Formula	Symmetry	Case	Functional	Average volume per atom [A^3/atom]	lab value
Y2SnS5	Imm2	-	r2SCAN	26	-
rhombohedral strontium silicofluoride	R-3m, No. 166	-	r²SCAN+rVV10	11	-
cubic beryllium monoxide	F-43m, No. 216	(110) in-plane biaxial strain of +1%	SevenNet-0 (machine-learned potential)	7	unstrained BeO (P63mc): volume = 6.90 Å³/atom (diffraction)
Sc5CSe4	I4/m	-	r2SCAN	19	-
orthorhombic Sn3Pb3C4Ge2	Pmm2, No. 25	under uniaxial strain of -2% in the [100] direction	PET-MAD-S 1.6 (machine-learned potential)	21	-
tetragonal Ru2CuZn	P4mm, No. 99	-	rev-vdW-DF2	13	-
orthorhombic Sc4BiS3	Pmmm, No. 47	-	MACE-MPA-0 (machine-learned potential)	20	-
monoclinic CaBiS2Br	C2/m, No. 12	(010) in-plane biaxial strain of +1%	WC	27	-
trigonal SrPbZn2O2S2	P3m1, No. 156	-	rev-vdW-DF2	20	-
rhombohedral SrCuZn2	R-3m, No. 166	-	r2SCAN	22	-
Ag3SO4F	P-43m	-3.6% biaxial strain in the (001) plane	PBEsol	13	-
rhombohedral AlAgF6	R-3, No. 148	under uniaxial strain of -3% in the [0001] direction	PET-OMAD-S (machine-learned potential)	12	-
orthorhombic BaAu2Al4	Pnma, No. 62	-	r2SCAN	21	-
Sr7CaAs4	C2/m	-	HSE06	33	-
Ba4TiRuO8	Cmmm	-	MACE-MPA-0 (machine-learned potential)	16	-
monoclinic CeBrCl2	P21/m, No. 11	-	r²SCAN+U	28	-